Computed values

We ran r2SCAN on NaLiInF5 (C2/c, #15) and found that its cell volume per atom is 13.6 Å^3/atom.
When AgW2O2F9 (P2/c, #13) is calculated with r2SCAN+rVV10, the cell volume per atom is 13.2 Å^3/atom.
When Cs4UCl7 (C2/m, #12) is calculated with r2SCAN+U, the cell volume per atom is 40.2 Å^3/atom.
As measured, GaP (F-43m) has a volume of 20.24 Å³/atom (diffraction). When GaP (gallium phosphide) (Cmc2_1, #36) is calculated with r2SCAN, the cell volume per atom is 20.2 Å^3/atom.
When FeAl4N5 (I-4, #82) is calculated with r2SCAN, the cell volume per atom is 10.7 Å^3/atom.
Measurements on C4H4CuO6 (P21212) find a volume of 8.75 Å³/atom (200 K, diffraction). When C4H4CuO6 (P2_12_12, #18) is calculated with r2SCAN+rVV10, the cell volume per atom is 8.6 Å^3/atom.
When CsAsTe2 (P2_1/c, #14) is calculated with r2SCAN+rVV10, the cell volume per atom is 38.2 Å^3/atom.
When FePd3B (Pm-3m, #221) is calculated with r2SCAN, the cell volume per atom is 14.0 Å^3/atom.
We ran PBEsol on Y2Ni2CGe2 (C2/m, #12) and found that its cell volume per atom is 15.8 Å^3/atom.
When Ge3Pb4C3 (R3m, #160) is calculated with PET-MAD-S 1.6 (machine-learned potential), the cell volume per atom is 21.9 Å^3/atom.
When RuRh2Pt6 (C2/m) is calculated with r2SCAN, the cell volume per atom is 14.8 Å^3/atom.
Experiment gives unstrained NiSi (Pnma) a volume of 12.15 Å³/atom (diffraction). When MnP-type nickel monosilicide (Pnma, #62) (-2% uniaxial strain along [001]) is calculated with AM05, the cell volume per atom is 11.6 Å^3/atom.
When Mg2AgSn (P4/mmm) is calculated with r2SCAN, the cell volume per atom is 20.9 Å^3/atom.
We ran r2SCAN on CaIn2SiO6 (Cc, #9) (at 4 GPa) and found that its cell volume per atom is 12.6 Å^3/atom.
When LaIn5 (Immm, #71) is calculated with r2SCAN+rVV10, the cell volume per atom is 26.2 Å^3/atom.
We ran r2SCAN+rVV10 on ReCoB2 (Amm2, #38) and found that its cell volume per atom is 8.9 Å^3/atom.
When CaTe3 (Cmcm) is calculated with r2SCAN+rVV10, the cell volume per atom is 31.3 Å^3/atom.
We ran HSE06+D3(BJ) on In4SeS7 (Cm) and found that its cell volume per atom is 22.1 Å^3/atom.
When Mn2Zr3Se8 (C2/m, #12) is calculated with r2SCAN+rVV10, the cell volume per atom is 24.3 Å^3/atom.
We ran r2SCAN on La2Zn3Al (Imm2, #44) and found that its cell volume per atom is 24.2 Å^3/atom.
We ran r2SCAN on Co2In2Si3 (P3, #143) and found that its cell volume per atom is 16.4 Å^3/atom.
We ran r2SCAN+rVV10 on Rb4Cu3Cl10 (I4/mmm) and found that its cell volume per atom is 24.0 Å^3/atom.
When InAu2Sb (P2_1/m, #11) (P21/m order with 40% unlike pairs) is calculated with PBEsol, the cell volume per atom is 21.4 Å^3/atom.
Measurements on La3Sn (Pm-3m) find a volume of 33.65 Å³/atom (diffraction). When La3Sn (I4/mmm, #139) is calculated with AM05, the cell volume per atom is 30.4 Å^3/atom.